Simulation summary

Within PET-MAD-S 1.6 (machine-learned potential), Sn2Ge3S2Te3 (Cm) (-0.5% uniaxial strain along [100]) is found to have a lowest zone-center optical phonon frequency (negative if imaginary) of 37.83 cm⁻¹.
Within r²SCAN, Ce4PaP5 (I4/m) is found to have a N(EF) with SOC of 0.81 per eV per atom.
Ga4GeSb2Te (I-42m) was studied in r²SCAN, where its largest principal value of the r2SCAN BTE lattice thermal conductivity tensor at 300 K equals 13.37 W/(m K).
Sc5HfPd6 (Immm) was studied in r²SCAN, where its imaginary dielectric function ε2 (interband only) at 0.5 eV equals 16, its imaginary dielectric function ε2 (interband only) at 0.75 eV equals 8.5, its imaginary dielectric function ε2 (interband only) at 1 eV equals 14, its imaginary dielectric function ε2 (interband only) at 1.25 eV equals 11, its imaginary dielectric function ε2 (interband only) at 1.5 eV equals 7.5 and its imaginary dielectric function ε2 (interband only) at 2 eV equals 5.2.
Within r2SCAN+rVV10, C4H14Br4N2Pb (P-1) is found to have an effective mass of holes at an angle of 11° to [110] of 0.47 m₀, an effective mass of holes at an angle of 9° to [1−10] of 0.49 m₀ and a hole mass 5° off the ab-plane normal of 1.1 m₀.
The neutral Sc vacancy (VSc) in Sc5TiCu6 (Immm) (Wyckoff 4j, x = 0.5, y = 0, z = 0.16, scandium-rich growth) was studied in r²SCAN, where its unrelaxed formation energy E_f equals 2.55 eV and its ΔM_net equals 0.0 μ_B.
Within r2SCAN+rVV10, MgAuSb (110) (I-4c2) is found to have a specific surface energy of 0.69 J m⁻².
Within r²SCAN, a-Se93Ge7 (remark: a learned potential made the glass) is found to have a low-frequency dielectric constant of 7.906.
Y2Au2Sn (P4/mbm) was studied in r²SCAN, where its avg. Bader vol. (Y) equals 15.5 Å^3, its avg. Bader vol. (Au) equals 28.0 Å^3 and its avg. Bader vol. (Sn) equals 30.2 Å^3.
Within r²SCAN, Ca2RhIn6 (P-3m1) is found to have a lightness (L*) of 81, an a* coordinate in CIELAB color space of 3, a color parameter b* of 2 and a CIE 1976 a,b chroma of 4.
Rb3TlMn2Br9 (P-3m1) was studied in r2SCAN+U+rVV10, where its E_form equals -1.43 eV/atom.
Within r²SCAN, the (010) surface of ZnTaO3 (P-1) (ending in Ta over half a plane of O and Zn) is found to have a vertical relaxation of surface tantalum (negative towards the centre of the slab) of -0.75 Å.
CdLa2MnO6 (R3) (ordered R3 structure with 71% unlike-atom pairs) was studied in GGA-PBEsol, where its net magnetic moment μ equals 0.30 μB per atom.
Ag9Ge2O8(NO3) (P1) was studied in r²SCAN, where its D_calc equals 6.54 g/cm^3, its signed distance to the hull of all other phases (positive above) equals 3 meV atom⁻¹ and its cohesive energy Ec equals 3.65 eV/atom.
La2NBr2F (Ibam) was studied in r²SCAN, where its principal EFG component Vzz at the La site equals 13.5 ×10²¹ V/m², its asymmetry parameter of the electric field gradient at La equals 0.26, its La quadrupolar coupling magnitude equals 67.3 MHz, its highest-frequency La NQR line equals 14.3 MHz, its principal EFG component Vzz at the N site equals 0.63 ×10²¹ V/m² and its asymmetry parameter of the electric field gradient at N equals 0.89.
BaCa7 (Fm-3m) was studied in r²SCAN, where its rigidity modulus equals 8.9 GPa, its elastic modulus equals 22.4 GPa, its ν equals 0.26, its D_calc equals 1.89 g/cm^3, its K equals 15.5 GPa and its universal anisotropy index A^U equals 3.6.
C2H14F4O5SeZr (P-1) was studied in rVV10 (remark: doubtful), where its electron effective mass equals 3.80 m₀.
Within PBEsol+DMFT, Ti2VTe4 (P-1) is found to have a largest local d moment surviving at long times in the paramagnet of 2.514 μ_B and a largest equal-time local magnetic moment of any d shell of 2.856 μ_B.
lithium niobite (LiNbO2) was studied in GGA-PBEsol, where its atomic volume equals 9.4 Å³/atom. In the lab, LiNbO2 (P63/mmc) shows a volume of 9.66 Å³/atom (diffraction).
Within GGA-PBEsol, cubic cadmium fluoride (remark: without LO-TO splitting) is found to have a highest Γ-point phonon frequency of 301 cm⁻¹. As measured, it has a highest zone-centre phonon of 315 cm⁻¹ (300 K, Raman scattering).
Ba2Ag2NiO2Se2 (I4/mmm) was studied in r²SCAN, where its ΔE to next VB (same spin) equals 0.00 eV.
Sr6SnO8 (Fm-3m) was studied in r²SCAN, where its pressure coefficient of the highest-frequency mode equals 3.6 cm-1/GPa, its Grueneisen coefficient of the highest-lying vibrational mode equals 0.66, its minimum phonon Gruneisen parameter with a low-frequency cutoff of 50 cm-1 equals 0.3 and its bulk modulus equals 92 GPa.
CdIn2S4 (Fd-3m) was studied in r²SCAN, where its high-frequency edge of the phonon DOS equals 358 cm⁻¹, its ⟨ωph⟩ equals 187 cm⁻¹, its TD derived from the average phonon frequency equals 358 K, its largest frequency gap in the phonon band structure equals 20 cm⁻¹, its energy of zero-point lattice vibrations equals 34.7 meV atom⁻¹ and its constant-volume specific heat capacity at 298 K equals 0.342 J/g·K. Measurements on it find a Debye temperature of 480 K (200 K, calorimetric, effective value from heat capacity at this temperature).
LaFe4Al (Cmmm) was studied in r²SCAN, where its nearest-neighbour Fe–Fe distance equals 2.48 Å, its distance between the nearest iron and aluminum atoms equals 2.61 Å and its distance between the nearest lanthanum and iron atoms equals 2.98 Å.